First-principles data

| formula | symmetry | case | measured | functional | remark | directionally averaged linear coefficient of thermal expansion (CTE) at 300 K [ppm/K] | overall Grueneisen parameter (T = 300 K) | isobaric heat capacity at 300 K [J/(mol K)] | entropy (298.15 K) [J/(mol K)] |
|---|---|---|---|---|---|---|---|---|---|
| Li2MgZnAs2 | P-4m2, #115 | - | - | PET-OMAD-S (machine-learned potential) | - | 18.11 | 1.383 | 138.18 | 172.26 |
| NaH | Fm-3m, #225 | - | linear thermal expansion coefficient 64 10⁻⁶/K (295 K, quoted from Handbook of Physical Quantities), heat capacity 36.39 J/(mol K) (298 K), standard entropy 40 J/(mol K) (cubic, 298 K) | DFT (PBE) | doubtful | 37.49 | 1.284 | 36.18 | 39.10 |
| rock-salt KCl | Fm-3m, #225 | - | linear thermal expansion coefficient 36 10⁻⁶/K (293 to 333 K), Grüneisen parameter 1.45 (high-temperature limit, thermal expansion data), heat capacity 50.6 J/(mol K) (NaCl structure, 298 K, zero-pressure intercept of linear fit), standard entropy 82.68 J/(mol K) (298 K) | PET-OMAD-S (machine-learned potential) | - | 40.08 | 1.629 | 51.48 | 84.18 |
| BaMg2Bi2 | C2/m, #12 | - | - | PET-OMAD-S (machine-learned potential) | - | 16.09 | 1.296 | 122.80 | 221.15 |
| CsCl-type RuSi | Pm-3m | - | - | PET-OMAD-S (machine-learned potential) | - | 9.693 | 2.422 | 45.36 | 50.34 |
| alpha-Sn | Fd-3m | at 2 GPa | Sn (I41/amd) at ambient pressure: Grüneisen parameter 2.027 (derived from tabulated expansion, bulk modulus, density and specific heat); Sn (grey tin, Fd-3m) at ambient pressure: heat capacity 6.13 cal/(mol K) (283.7 K); Sn (grey, Fd-3m) at ambient pressure: standard entropy 44.1 J/(mol K) (298 K); Sn (α, Fd-3m) at ambient pressure: linear thermal expansion coefficient 5.3 10⁻⁶/K | PET-OMAD-S (machine-learned potential) | - | 7.033 | 0.821 | 24.18 | 44.20 |
| rock-salt SrTe | - | - | - | DFT (PBEsol) | - | 15.25 | 1.454 | 49.90 | 91.56 |
| zinc-blende BP | F-43m | - | linear thermal expansion coefficient 3.6 10⁻⁶/K (300 K), heat capacity 29.6 J/(mol K) (300 K), standard entropy 6.4 cal/(mol K) (cubic, 298 K) | DFT (PBEsol) | - | 2.889 | 0.697 | 29.38 | 19.806 |
| rock-salt CaS | Fm-3m | - | linear thermal expansion coefficient 17 10⁻⁶/K (rock salt, 298 K), heat capacity 47.4 J/(mol K) (300 K), standard entropy 56.5 J/(mol K) (B1, 298 K) | DFT (PBE) | - | 14.53 | 1.510 | 47.20 | 57.70 |
| cubic CdS | F-43m, #216 | - | CdS (P63mc): Grüneisen parameter 0.61 (298 K), heat capacity 47.3 J/(mol K) (298 K), standard entropy 17 cal/(mol K) (298.16 K); CdS (wurtzite, P63mc): linear thermal expansion coefficient 4 10⁻⁶/K | PET-OMAD-S (machine-learned potential) | - | 3.529 | 0.411 | 46.42 | 72.90 |
| B2 IrAl | Pm-3m | - | - | DFT (PBE) | - | 8.397 | 2.136 | 45.88 | 55.84 |
| Ga4P3N | P-43m, #215 | - | - | PET-OMAD-S (machine-learned potential) | - | 4.836 | 0.689 | 170.40 | 196.80 |
| Zr3InN4 | Pm-3m | - | - | PET-OMAD-S (machine-learned potential) | - | 7.184 | 1.702 | 163.92 | 165.52 |
| CaWO4 | I41/a, #88 | - | linear thermal expansion coefficient 14.1 10⁻⁶/K (scheelite, polycrystal, 298 to 1123 K, dilatometry), Grüneisen parameter 1.13 (tetragonal, 295 K, Hill average of single-crystal elastic constants), heat capacity 114.1 J/(mol K) (single crystal, 298.15 K, adiabatic calorimetry), standard entropy 126.4 J/(mol K) (scheelite, 298.15 K) | PET-OMAD-S (machine-learned potential) | - | 10.86 | 1.074 | 115.14 | 131.58 |
| zinc-blende ZnS | F-43m | - | linear thermal expansion coefficient 6.6 10⁻⁶/K (zinc blende, 298 K), Grüneisen parameter -0.14 (zincblende, low-temperature limit, from thermal expansion), heat capacity 46 J/(mol K) (sphalerite), standard entropy 57.7 J/(mol K) (cubic, 298 K) | DFT (PBEsol) | - | 6.634 | 0.815 | 45.16 | 58.56 |
| cubic TiC | - | - | linear thermal expansion coefficient 7.4 10⁻⁶/K (B1 (NaCl), MC_x), heat capacity 33.62 J/(mol K) (298.15 K), standard entropy 24.2 J/(mol K) (298 K) | DFT (PBEsol) | - | 5.565 | 1.565 | 34.18 | 23.80 |
| fcc Al | - | under 6 GPa pressure | Al (Fm-3m) at ambient pressure: Grüneisen parameter 2.17 (298 K, from thermal expansion data), standard entropy 6.769 cal/(mol K) (298.1 K, low-temperature calorimetry); Al (fcc, Fm-3m) at ambient pressure: linear thermal expansion coefficient 23.8 10⁻⁶/K (273 to 373 K), heat capacity 24.2 J/(mol K) (273 to 373 K) | DFT (PBEsol) | - | 13.74 | 1.837 | 22.92 | 23.95 |
| L10 CuPd | P4/mmm, #123 | - | - | PET-OMAD-S (machine-learned potential) | - | 14.23 | 2.368 | 48.78 | 70.18 |
| β-NiH | - | - | - | PET-OMAD-S (machine-learned potential) | - | 7.765 | 1.363 | 30.84 | 29.54 |
| SrCaTe2 | P4/mmm, #123 | - | - | DFT (PBEsol) | - | 15.87 | 1.508 | 99.40 | 174.04 |
| B2 ScPt | Pm-3m, #221 | - | - | DFT (PBEsol) | - | 14.55 | 2.836 | 50.36 | 87.10 |
| B2 CsCl | - | - | linear thermal expansion coefficient 53 10⁻⁶/K (CsCl type, 313 K), Grüneisen parameter 2.043 (CsCl type, 286 K), heat capacity 52.5 J/(mol K) (298.15 K), standard entropy 101.17 J/(mol K) (298 K) | DFT (PBEsol) | - | 49.46 | 2.263 | 54.12 | 102.10 |
| BaAlSiH | P3m1, #156 | - | - | PET-OMAD-S (machine-learned potential) | - | 13.09 | 1.208 | 75.00 | 97.08 |
| BeTe | F-43m | - | linear thermal expansion coefficient 7.66 10⁻⁶/K (zinc blende, 300 K) | PET-OMAD-S (machine-learned potential) | - | 6.991 | 0.795 | 41.28 | 53.30 |
| face-centered cubic Ru | - | - | Ru (P63/mmc): linear thermal expansion coefficient 6.4 10⁻⁶/K (polycrystal, 298 K, CRC Handbook value), heat capacity 24.1 J/(mol K) (298.15 K, evaluated compilation), standard entropy 6.82 cal/(mol K) (298 K, low-temperature calorimetry) | DFT (PBEsol) | - | 7.571 | 2.595 | 24.67 | 31.10 |
| rock-salt LiCl | Fm-3m | - | linear thermal expansion coefficient 43.8 10⁻⁶/K (293 K), Grüneisen parameter 1.69 (NaCl structure, 298 K, thermodynamic), heat capacity 12 cal/(mol K) (298 K), standard entropy 59.29 J/(mol K) (NaCl type, 298 K) | DFT (PBEsol) | - | 41.13 | 1.863 | 49.00 | 57.28 |
| auricupride (AuCu3) | - | - | linear thermal expansion coefficient 15.9 10⁻⁶/K (Cu3Au I, ordered, 293 K), heat capacity 24.5 J/(mol K) for Cu0.75Au0.25 (298.15 K, isothermal calorimetry), standard entropy 37.15 J/(mol K) for Cu0.75Au0.25 (S(298.15 K) - S(0) from isothermal calorimetry) | PET-OMAD-S (machine-learned potential) | - | 17.33 | 2.534 | 99.20 | 145.36 |
| zinc-blende AlP | F-43m, #216 | - | linear thermal expansion coefficient 4.5 10⁻⁶/K (300 K), heat capacity 42.2 J/(mol K) (zincblende), standard entropy 11.3 cal/(mol K) (298 K) | DFT (PBEsol) | - | 2.877 | 0.449 | 41.32 | 42.48 |
| Be | P63/mmc, #194 | - | linear thermal expansion coefficient 12.3 10⁻⁶/K (273 to 373 K), Grüneisen parameter 1.2, heat capacity 16 J/(mol K) (273 to 373 K), standard entropy 9.5 J/(mol K) (298.15 K) | DFT (PBEsol) | - | 10.03 | 1.135 | 15.72 | 8.805 |
| rock-salt ScSb | Fm-3m | - | - | PET-OMAD-S (machine-learned potential) | - | 13.38 | 1.692 | 48.44 | 71.32 |
| YP | Fm-3m, #225 | - | - | DFT (PBEsol) | - | 8.925 | 1.425 | 45.94 | 54.74 |
| Ga2SbP | P-4m2 | - | - | PET-OMAD-S (machine-learned potential) | - | 5.779 | 0.668 | 92.40 | 131.52 |